Calculated properties

HSE06 hybrid DFT predicts that hexagonal GaPtZn2 (space group P63/mmc, #194) has a lowest Γ-point phonon frequency excluding acoustic modes (imaginary reported as negative) of 54.18 cm⁻¹.

DFT-LDA predicts that cubic AuInTiZn (space group F-43m, #216) has a density of states N(E) averaged over approximately EF ± 0.2 eV of 0.856 states/eV per atom and an avg. Fermi velocity vF of 2.199 10⁵ m/s.

HSE06 hybrid DFT gives B19 NbPt (shear strain of +1.8% between the [010] and [001] directions) a lowest Γ-point phonon frequency excluding acoustic modes (imaginary reported as negative) of 75.90 cm⁻¹.

DD-PBE0 predicts that zinc-blende gallium(III) nitride (uniaxial strain ε = +3% along [111]) has a theoretical E_gap of 2.7 eV. Experimentally, unstrained GaN (zincblende, F-43m) has a band gap of 3.3 eV (0 K).

r2SCAN+U gives CdNiF6 (space group R-3) an electron DOS mass mde of 15 m₀, an effective density of states for electrons at T = 300 K of 1.5e+21 cm^-3, an energy offset of the second conduction band from the first of 0.10 eV, a mh of 4.2 m₀, a mdh* of 10 m₀ and a valence band effective density of states Nv at 300 K of 8.3e+20 cm^-3.

HSE06 hybrid DFT gives trigonal ordered Sn0.5Ge0.5 (space group P-3m1, #164) (P = 2 GPa) a lowest Γ-point phonon frequency excluding acoustic modes (imaginary reported as negative) of 36.68 cm⁻¹.

r2SCAN meta-GGA predicts that Mg5CuAu4 (space group P4/mmm) has a Mg–Cu nearest-neighbor distance of 2.75 Å and a Mg–Au nearest-neighbor distance of 2.80 Å.

HSE06 with spin–orbit coupling predicts that p-type carriers in triclinic Ag5AsSe4 (space group P1, #1) has a Seebeck coefficient S at T = 300 K and doping concentration 1e+18 cm⁻³ of 522 μV/K, a Seebeck coefficient S at T = 300 K and doping concentration 1e+19 cm⁻³ of 327 μV/K, a Seebeck coefficient S at T = 300 K and doping concentration 1e+20 cm⁻³ of 152 μV/K and a Seebeck coefficient S at T = 300 K and doping concentration 1e+21 cm⁻³ of 41 μV/K.

r2SCAN meta-GGA gives D03 Ta3W a frequency of the most intense Raman mode of 156 cm⁻¹.

r2SCAN meta-GGA gives monoclinic BaBiF7Sn (space group P21, #4) an enthalpy of formation of -3.0 eV per atom.

AM05 predicts that B2 CoTi has a B0 of 196 GPa. Measurements on it find a bulk modulus of 154 GPa.

r2SCAN+rVV10 predicts that orthorhombic Rb2S2 (rubidium disulfide) (space group Immm, #71) (for T = 300 K) has an ω at 50% κph accumulation of 30 cm⁻¹ and an ω at 90% κph accumulation of 56 cm⁻¹.

r2SCAN+rVV10 predicts that monoclinic C12H10N4O6 (space group C2/c, #15) has an enthalpy of formation of -0.1 eV per atom.

r2SCAN meta-GGA predicts that cubic InZn28 (space group I-43m, #217) has a Zn 3d PDOS per atom integrated over occupied states of 10, a Zn 3d-band center vs. EF (occupied states) of -7.89 eV, an In 5s PDOS per atom integrated over occupied states of 1.7, an In 5s-band center vs. EF (occupied states) of -6.03 eV, an In 5p PDOS per atom integrated over occupied states of 3.3 and an In 5p-band center vs. EF (occupied states) of -4.34 eV.

r2SCAN meta-GGA gives monoclinic In3SnSr2 (space group Cm, #8) an enthalpy of formation of -0.6 eV per atom.

r2SCAN+rVV10 gives TiS3 (space group Cmcm) (remark: has imaginary modes) a maximum imaginary frequency in the phonon spectrum (given as negative) of -21 cm⁻¹ and a maximum phonon frequency of 578 cm⁻¹.

r2SCAN meta-GGA gives orthorhombic B4V3 (space group Immm, #71) an intraband plasma frequency Ωp of 5.0 eV, a root-mean-square Fermi velocity of 0.46 ×10⁶ m/s, a D(EF) including both spins of 0.38 per eV per atom, a total e–ph coupling constant of 0.28, a λtr of 0.29 and a median phonon energy weighted by α_tr²F(ω)/ω of 39 meV.

r2SCAN meta-GGA predicts that hafnium tin carbide MAX phase (space group P63/mmc, #194) has an average interband dielectric loss factor ε″ over the 800–2500 nm band of 21.

r2SCAN meta-GGA gives orthorhombic Nd4O4Se3 (space group Amm2, #38) an electron Fröhlich coupling constant of 1.40, a binding energy of the electron polaron of 51 meV, an electron effective mass including polaronic renormalisation of 0.37 m₀, a Fröhlich coupling constant α for holes of 1.97, an E_bind of the hole polaron of 67 meV and a m* (hole polaron) of 1.3 m₀.

r2SCAN meta-GGA gives La5Al2Sb (space group I4/mcm) a modulus of rigidity (G) of 19.2 GPa, an elastic modulus (E) of 50.6 GPa, a negative ratio of transverse to axial strain of 0.32, a ρ_calc of 5.71 g/cm3, a bulk modulus (K) of 44.6 GPa and an elastic anisotropy index Aᵁ of 1.7.

r2SCAN meta-GGA gives HgAl2S4 (space group Fd-3m) a frequency ω of the strongest infrared-active mode of 329 cm⁻¹, an intensity of the strongest IR band of 2508 km/mol, a total integrated IR intensity of 4206 km/mol and an ωLO,max of 453 cm⁻¹.

r2SCAN meta-GGA predicts that tetragonal Al2Ni3PdTi2 (space group P-4m2, #115) has an interband ε2 at 3 eV of 18 and an interband ε2 at 5 eV of 6.9.

r2SCAN with spin–orbit coupling predicts that tetragonal O4PtSn (space group I41md, #109) (remark: The undoped crystal's own electrons and holes change the coefficient by 10 μV/K or more up to 10¹⁸ per cm³ at 900 K, and the second set's often at heavier doping and lower temperature too. Those values hang on the gap, and on giving electrons and holes the same relaxation time. r2SCAN usually makes a gap too narrow. HSE06 gives these bands a gap of 2.63 eV) has an undoped electrical conductivity over relaxation time along the a axis at 900 K of 0.0064 ×10¹⁸ per Ω m s and a σc/τ (undoped, 900 K) of 0.0037 ×10¹⁸ per Ω m s.

r2SCAN+rVV10 shifted to the HSE06 gap gives monoclinic Te6Tl3TmY2 (space group C2/m, #12) (remark: 4f levels left out) a theoretical optical absorption onset relative to Eg of 1.42 eV, an optical absorption edge at 10 μm⁻¹ (direct transitions only) of 2.85 eV, an α at 589 nm (direct transitions only) of 0.080 per μm and a η_max of an ideal 0.5 μm thick solar cell (direct transitions only) of 5.2 %.